Simulation summary

rVV10 run on PdSnSeS₂ in No. 12 finished: calculated lowest direct band-gap energy E_dir = 1.079 eV
HSE06 hybrid DFT run on RbIn₂TlSe₄ in No. 187, -2% equibiaxial strain in (101̄0) finished: calculated lowest direct band-gap energy E_dir = 1.646 eV
HSE06 hybrid DFT run on NaAlGeSe₄ in No. 82 finished: calculated lowest direct band-gap energy E_dir = 3.147 eV, harmonic mean of the directional hole effective masses = 1.389 m0
r2SCAN+D4 run on InAl₂P₂As in No. 119, (110)-plane biaxial strain: -4.5%, cell clamped out of plane finished: calculated lowest direct band-gap energy E_dir = 1.840 eV
HISS run on RbCdInCl₆ (112̄0) in No. 149, 10.0 Å thick film finished: calculated lowest direct band-gap energy E_dir = 5.273 eV
HSE06 hybrid DFT run on LiZnP in F-43m finished: calculated lowest direct band-gap energy E_dir = 2.508 eV
HSE06 hybrid DFT run on boron nitride (BN) in No. 187, under an applied pressure of 4.5 GPa finished: calculated lowest direct band-gap energy E_dir = 5.701 eV [lab value: BN (hexagonal (layered), P63/mmc): smallest direct gap 6.42 eV (film, 300 K, photocurrent excitation spectroscopy)]
r2SCANh run on magnesium tin nitride (MgSnN₂) in No. 160 finished: calculated lowest direct band-gap energy E_dir = 0.633 eV [lab value: MgSnN2 (alloy, Fm-3m): band gap 2.3 eV]
HISS run on CsRbH2S2 in Pm finished: calculated lowest direct band-gap energy E_dir = 4.697 eV
DFT-LDA run on CsMg₃CdP₃ in No. 25 finished: calculated lowest direct band-gap energy E_dir = 1.395 eV
DFT-LDA run on lapieite (CuNiSbS₃) finished: calculated lowest direct band-gap energy E_dir = 0.262 eV
LAK run on K₂Tl₃InBr₆ in No. 5, +1.5% equibiaxial strain in (001) finished: calculated lowest direct band-gap energy E_dir = 2.879 eV
HSE06 hybrid DFT run on Mg₄HgSeTe₄ in No. 82 finished: calculated lowest direct band-gap energy E_dir = 2.487 eV
HISS+SOC run on SnBi₄S₇ in No. 164 finished: calculated lowest direct band-gap energy E_dir = 0.619 eV
rev-vdW-DF2 run on TiO2 in R3m finished: calculated lowest direct band-gap energy E_dir = 1.203 eV [lab value: TiO2 (anatase, I41/amd): smallest direct gap 3.5 eV]
B3LYP run on CdHg₃MgSe₅ in No. 44, under an applied pressure of 1.5 GPa finished: calculated lowest direct band-gap energy E_dir = 1.006 eV, median optical excitation energy = 5.096 eV
HSE06 hybrid DFT run on Y₃AsO₆ in No. 148 finished: calculated lowest direct band-gap energy E_dir = 3.914 eV
DD-RSH-CAM run on B₂PAs in No. 115, under an applied pressure of 4 GPa finished: calculated lowest direct band-gap energy E_dir = 1.973 eV
Hartree-Fock run on BeCdSn2As4 in I-4 finished: calculated lowest direct band-gap energy E_dir = 6.215 eV
B1WC run on YNaO2 in C2/m finished: calculated lowest direct band-gap energy E_dir = 5.812 eV
HSE06+D3(BJ) run on C₆H₆BrN in No. 11, under an applied pressure of 6 GPa finished: calculated lowest direct band-gap energy E_dir = 4.528 eV
DD-RSH-CAM+SOC run on YCuSnS₃ in No. 11, -1.5% equibiaxial strain in (001) finished: calculated lowest direct band-gap energy E_dir = 2.372 eV
r2SCAN meta-GGA run on Cs₃SeO₄H in No. 215 finished: calculated lowest direct band-gap energy E_dir = 2.995 eV
HSE06 hybrid DFT run on LaSc₆GaN₈ in No. 12 finished: calculated lowest direct band-gap energy E_dir = 0.665 eV